First-principles data

Crystal	Space group	observed	Functional	Remark	Resistivity at 300 K [μΩ cm]
TiCoPtZn	F-43m	-	PBEsol	-	38.0
WTaGeSi3	Cm, no. 8	-	PBEsol	-	13.9
Ti2VC2Si	P-6m2	-	r2SCAN	-	41.1
Ru4Al3Sn	Pmmm, no. 47	-	r2SCAN	-	10.7
PtGaSi	F-43m, no. 216	-	PBEsol	doubtful: two programs disagree under PBEsol	14.5
Ti6VMoC4	R3m	-	r2SCAN	-	66.9
LuFe4Al8	I4/mmm, no. 139	-	PBEsol	-	22.0
Ba2IrO3	Immm, no. 71	-	r2SCAN	-	12.0
Cr23C6-type Co23B6	-	-	PBEsol	-	25.0
AlMoSiN	P63mc, no. 186	-	r2SCAN	-	54.0
LaNi2In	Pmma	-	r2SCAN	-	33.0
SrPtSb	P-6m2	-	PBEsol + SOC	-	28.0
TiNbN2	Pmma	-	PBEsol	-	24.1
LaAgSb2	P4/nmm, no. 129	-	r2SCAN	-	30.0
LaPdTl	P-62m, no. 189	-	PBEsol + SOC	-	80.0
Y3RhZn2	Cmmm	-	r2SCAN	-	41.0
Y3GaN	Pm-3m, no. 221	-	r2SCAN	-	27.0
Y2PaRu2	C2/c	-	r2SCAN	-	330.3
Sc3NiPd2	P4/mmm	-	r2SCAN	-	12.0
Al5Si	Cmmm	-	r2SCAN	-	4.8
ordered HfGe0.5Si0.5Te	P-4m2, no. 115	-	r2SCAN	-	16.9
PrCuIn	P-62m, no. 189	-	r2SCAN	-	65.4
body-centered cubic Ta	-	resistivity = 12.4 μΩ cm (bcc, 291 K)	PBEsol	-	12.5
PdSb2	Pnnm, no. 58	PdSb2 (pyrite-type cubic, Pa-3): resistivity = 75.9 μΩ cm (single crystal, 300 K, four-probe resistivity)	r2SCAN	-	18.2